DFT results

Compound, Symmetry, System, Method, Remark, Result, measured
γ-Ba4Ta2O9, P6_3/m, (0001) in-plane biaxial strain of -2.4%, DFT (PBEsol), -, lowest Γ-point phonon frequency excluding acoustic modes (imaginary reported as negative) 35.64 1/cm, -
InCrSn2Se6, P-31m, -, r2SCAN+rVV10, -, site magnetic moment (max.) 2.80 Bohr magnetons; μ_0M_s 0.00 T; magnitude of the spin polarisation of the Fermi-level density of states 0.0 %; energy of the lowest non-ferromagnetic order relative to the ferromagnetic state -5 meV per magnetic atom, -
Cs3LiPb4, Cmcm, -, r2SCAN meta-GGA, -, calculated band gap 0.37 eV, -
NaCdSb, Pnma, -, r2SCAN meta-GGA, -, crystal density 5.29 g cm⁻³; formation energy with respect to competing phases 7 meV atom⁻¹; cohesive energy Ec 2.01 eV atom⁻¹, -
Li2PdSb, P6_3/mmc, -, r2SCAN meta-GGA, -, E_form -0.60 eV atom⁻¹, -
SrCoF4, C2/c, "double counting: following, kelvin: 600", "PBEsol+DMFT at 600 K, paramagnetic", -, largest long-lived local moment of the paramagnet along a single axis from dynamical mean-field theory 2.9 Bohr magnetons; maximum root-mean-square z component of the instantaneous local moment in DMFT 2.95 Bohr magnetons, -
CaMnRuSi2, P4/nmm, -, r2SCAN meta-GGA, -, site magnetic moment (max.) 3.57 Bohr magnetons; μ_0M_s 0.00 T; magnitude of the spin polarisation of the Fermi-level density of states 0.0 %; energy of the lowest non-ferromagnetic order relative to the ferromagnetic state -183 meV per magnetic atom, -
YZrGe, I4/mmm, -, r2SCAN meta-GGA, -, net spin moment 0.25 Bohr magnetons per atom, -
YPb3, Pm-3m, -, r2SCAN meta-GGA, -, crystal density 10.28 g cm⁻³; formation energy with respect to competing phases 17 meV atom⁻¹; cohesive energy Ec 3.51 eV atom⁻¹; DOS at the Fermi level 0.656 per eV per atom, -
Rh2CuAl, P4/mmm, -, r2SCAN meta-GGA, -, DOS near EF (about ±0.2 eV) 0.957 states/eV per atom; ⟨vF⟩ 2.845 10⁵ m/s, -
Mg2Hf, I4/mmm, -, r2SCAN meta-GGA, -, crystal density 5.80 g cm⁻³; cohesive energy Ec 3.18 eV atom⁻¹, -
cubic rubidium lead tribromide, Pm-3m, -, r2SCAN+rVV10, -, Pb-s weight at the VB edge 30 %, -
TaW(100) slab, Cmmm, 8.1 Å thick, DFT (PBEsol), -, DOS near EF (about ±0.2 eV) 1.048 states/eV per atom, -
MgP2O6 (magnesium metaphosphate), C2/c, -, r2SCAN+rVV10, -, εs 5.4, -
Si4As2S11, C2, -, HSE06 hybrid DFT, -, calculated band gap 3.64 eV, -
P5N5Br10, P1, -, r2SCAN+rVV10, -, crystal density 3.27 g cm⁻³; formation energy with respect to competing phases 9 meV atom⁻¹; cohesive energy Ec 3.23 eV atom⁻¹, "P5N5Br10 (Pnma): density = 3.18 g/cm³ (single crystal, X-ray)"
KBr3, Pnnm, -, r2SCAN+rVV10, -, calculated band gap volume deformation potential 0.36 eV; band gap pressure coefficient -31.7 meV per GPa; calculated volume deformation potential of the minimum direct band gap 0.47 eV, -
Lu2SbSe2I5, Pm, -, rev-vdW-DF2, -, E_form -1.02 eV atom⁻¹, -
YLuP2O8, I-4m2, -, DFT (PBEsol), -, hole effective mass mh* harmonically averaged over directions 2.823 m_e; isotropic shear modulus μ (Hill approximation) 67.78 GPa; polycrystalline Young's modulus (Hill) 177.0 GPa; highest phonon frequency at q = 0 for the cell used in the calculation 1042 1/cm; mixing energy relative to LuPO4 and YPO4 in the I41/amd structure 1.368 meV atom⁻¹; VRH Poisson's ratio 0.306, -
tetragonal PbTiO3, P4mm, at 10 GPa, DFT (PBE), -, average volume per atom 12.0 A^3/atom, "PbTiO3 (P4mm) at ambient pressure: volume = 12.66 Å³/atom (90 K, diffraction)"
NiCu2Al, F-43m, -, DFT (PBEsol), -, DOS near EF (about ±0.2 eV) 0.398 states/eV per atom; ⟨vF⟩ 8.105 10⁵ m/s; isotropic shear modulus μ (Hill approximation) 40.95 GPa; polycrystalline Young's modulus (Hill) 113.7 GPa; second-order elastic constant C11 172.3 GPa; second-order elastic constant C12 167.5 GPa, -
Bi4BrCl3, Cm, -, HSE06 hybrid DFT, -, calculated band gap 1.06 eV, -
AcF3, Pmmn, -, DFT (PBEsol), without LO-TO splitting, ω_max(Γ) 406 1/cm, -
LiBeSb, Pnma, -, r2SCAN+rVV10, -, average volume per atom 17.5 A^3/atom, LiBeSb (P63mc): volume = 16.78 Å³/atom (diffraction)
HP3-silicon disulfide, -, -, HSE06 hybrid DFT, -, calculated Eg (direct) 4.33 eV, -
ThFeAsN, P4/nmm, -, r2SCAN meta-GGA, -, average volume per atom 18.1 A^3/atom, -
Rb2CoPdF6, P4/mmm, -, "r2SCAN linear response, mean field", -, mean-field Néel temperature T_N from linear-response theory 834 K, -
Li2YAu4, I4/mmm, -, DFT (PBE), -, net spin moment 0.00 Bohr magnetons per atom, -
K2Zr2CBi2, I4/mmm, -, HSE06 with spin-orbit coupling, -, "HSE06+SOC band gap 0.00 eV; topological bandgap Eg,topo (HSE06) 0.00 eV", -
Li4CaP2, R-3m, -, HSE06 hybrid DFT, -, calculated band gap 1.72 eV, -
Sr2AlVO6, Fm-3m, -, DD-r2SCANH with spin-orbit coupling, -, calculated band gap 2.95 eV, -
POF3 (phosphorus oxyfluoride), P2_1/c, -, r2SCAN+D4, -, crystal density 2.48 g cm⁻³; formation energy with respect to competing phases 21 meV atom⁻¹, POF3 (phase not stated): density = 1.7 g/cm³ (at the melting point)